DFT results

| Compound | Symmetry | System | Theory | Remark | Result | lab value |
|---|---|---|---|---|---|---|
| CdO2Cl2 | C2/m | - | r2SCAN+rVV10 | - | calculated minimum vertical gap between the valence and conduction bands 3.16 eV | - |
| TaAlBiO6 | P312 | - | r2SCAN meta-GGA | - | visible light transmittance of a 10 nm film 69 %; hyperbolic spectral bandwidth Δ(ħω) 0.02 eV; interband ε_2 averaged over 800–2500 nm 0.74 | - |
| YSe3 | C2 | - | r2SCAN + spin-orbit coupling | - | r2SCAN band gap with spin-orbit coupling 0.95 eV | - |
| K3FeO4 | Pnma | - | r2SCAN+U | - | principal EFG component V_zz at the Fe site -10.7 ×10²¹ V/m²; Fe quadrupolar asymmetry parameter η_Q 0.60 | - |
| WC | I4_1/amd | - | r2SCAN meta-GGA | - | mean atomic volume 11.5 Å³ per atom | WC (P-6m2): volume 10.38 Å³/atom (300 K, diffraction) |
| Ga2AgY | Cmcm | - | r2SCAN meta-GGA | - | plasma frequency 4.28 eV; root mean square (RMS) electron velocity on the Fermi surface 6.21 ×10⁵ m/s; bulk resistivity × electron mean free path 17.8 ×10⁻¹⁶ Ω m²; lowest Drude plasma frequency 3.91 eV; highest plasma frequency ω_p in any direction 4.71 eV; resistivity–mean free path product along the best axis 15.2 ×10⁻¹⁶ Ω m² | - |
| Sc2Ti6O | P-3m1 | - | PBEsol+DMFT | - | largest long-lived d-shell local moment in the paramagnetic state 0.178 μ_B; largest equal-time local magnetic moment of any d shell 1.658 μ_B; QP mass enhancement 1.233 | - |
| PdCuSe4 | P2/c | - | r2SCAN meta-GGA | - | N(E_F) 0.66 per eV per atom | - |
| orthorhombic perovskite TiBaO3 | - | N incorporated on the O sublattice (N_O), 4e site (0.5, 0.24, 0.27) | r2SCAN with HSE06 band edges | By its imaginary polar vibration the perfect crystal would distort at 0 K, and these numbers are for the undistorted form | trap level E_t − E_v (+3/+2) 1.38 eV; trap depth E_c − E_t (+3/+2) 2.36 eV | - |
| CmAt2 | R3m | - | r2SCAN+rVV10 | - | formation energy relative to the convex hull 0.0 meV/atom; D_calc 9.34 g/cc; net magnetic moment 8 μB per formula unit; formation energy with SOC -1.010 eV/atom | - |
| Pd2PtZr | Cmcm | (001) slab, 4.6 Å thick film | r2SCAN meta-GGA | - | ⟨d_NN⟩ 2.659 angstrom; vertical distance between the film's topmost and bottommost nuclei 2.376 angstrom; minimum nearest-neighbour distance 2.611 angstrom | - |
| Li3MnCl6 | P21/c | - | r2SCAN+U | - | net magnetic moment μ 0.00 Bohr magnetons per atom | - |
| CuNi5Ge2 | Pbam | - | r2SCAN meta-GGA | - | ⟨V_Bader⟩(Ni) 10.8 Å^3; ⟨V_Bader⟩(Cu) 10.6 Å^3; ⟨V_Bader⟩(Ge) 12.6 Å^3 | - |
| C18H16N4O | C2/c | - | r2SCAN+rVV10 | - | principal EFG component V_zz at the O site -12.2 ×10²¹ V/m²; O quadrupolar asymmetry parameter η_Q 0.89; magnitude of e²qQ/h at the O site 7.57 MHz; highest O NQR frequency 2.04 MHz | - |
| Ni8Co3Fe | P-31m | - | r2SCAN meta-GGA | - | net magnetic moment μ 1.18 Bohr magnetons per atom | - |
| full-Heusler TiRu2Si | - | - | r2SCAN + spin-orbit coupling | The undoped crystal's own electrons and holes change the coefficient by 10 μV/K or more up to 10¹⁹ per cm³ at 300 K, up to 10¹⁹ at 600 K and up to 10²⁰ at 900 K, and the second set's often at heavier doping and lower temperature too. Those values hang on the gap, and on giving electrons and holes the same relaxation time. HSE06 gives these bands a gap of 0.71 eV | Seebeck coefficient S of the undoped material at 300 K 47 μV K⁻¹; Seebeck coefficient S of the undoped material at 600 K 40 μV K⁻¹; Seebeck coefficient S of the undoped material at 900 K 40 μV K⁻¹ | - |